At the r2SCAN meta-GGA level, orthorhombic WHfB2 [Amm2] shows a lattice parameter a of 3.158 Å, a lattice parameter b of 3.266 Å, a lattice parameter c of 8.822 Å, a ρ_calc of 14.01 g/cm^3 and an avg. NN distance r_NN of 2.124 Å. According to HSE06 hybrid DFT, orthorhombic CoRb2S2 [Ibam] has an ion-clamped dielectric constant of 3.78, a refr. index of 1.94, a birefringence δ of 0.233, a normal-incidence reflectance below the band gap of 0.103 and an electronic polarizability of 15.8 Å³ per formula unit. According to r2SCAN meta-GGA, Bi2Ge2S5 [P-3m1] has a mean atomic volume of 24 Å3/atom. According to r²SCAN+U, tetragonal IrCoBiO6 [P4_2nm] has a mean atomic volume of 12 Å3/atom. At the r²SCAN+rVV10 level, P6/mmm LaZn5(10-10) on Cmcm ZrSi(111) shows a work of separation per unit area of 2.30 J/m2, a d_min (film–substrate) of 2.32 Å and a work function difference (LaZn5 minus ZrSi) of -0.19 eV. According to r2SCAN meta-GGA, monoclinic CuYSe2 [C2/m] has an effective mass m_n* for electrons 3° away from the c axis of 0.51 m₀, an electron m* (∥ b) of 0.91 m₀ and an effective mass of electrons at an angle of 3° to the normal of the (100) plane of 10 m₀. According to revPBE+D3, hexagonal Ti4AlN3 [P6_3/mmc] has a modulus of elasticity in shear (isotropic) of 171 GPa, an isotropic Young's modulus of 408 GPa, an isotropic Poisson's ratio of 0.191, a C11 of 445 GPa, a C12 of 110 GPa and a C13 of 116 GPa. Experimentally, it has a shear modulus of 127 GPa (polycrystal, less than 1 vol% TiN), a Young's modulus of 310 GPa (polycrystal, 295 K, ultrasonic pulse-echo) and a Poisson's ratio of 0.22 (polycrystal, 295 K, ultrasonic pulse-echo). At the HSE06 hybrid DFT level, tetragonal CuPd2Nb [P4/mmm] (remark: doubtful: the cell is unstable against strain in DFT) shows a C11 of 179.2 GPa, a C12 of 128.3 GPa, a C13 of 192.0 GPa, a C33 of 192.7 GPa and a C44 of -35.74 GPa. At the HSE06 hybrid DFT level, orthorhombic Al4CrHf [Pmma] shows a calculated band-gap energy of 0.0 eV. According to r2SCAN meta-GGA, a (0 0 1)-oriented anti-K2NiF4-type Ca4As2O surface (terminated by Ca over As) has a γ_surf of 0.6 J/m2. According to r²SCAN+U, NaBa4Pu3O12 [C2/m] has a number of electrons in occupied 2p states per O atom of 4.8 and a mean energy of the filled oxygen 2p states measured from the valence band edge of -2.83 eV. According to r2SCAN meta-GGA, tetragonal CuRhNiNb [I-4m2] (remark: metallic, and in good metals electrons carry most of the heat) has a Pugh ratio (K/G) of 2.78, a longitudinal wave velocity of 5.80 km/s, a shear-wave speed c_s of 2.86 km/s, an average elastic wave velocity v_m of 3.21 km/s, a Debye temperature (Θ_D) of 403 K and a minimum lattice thermal conductivity of 1.1 W m-1 K-1.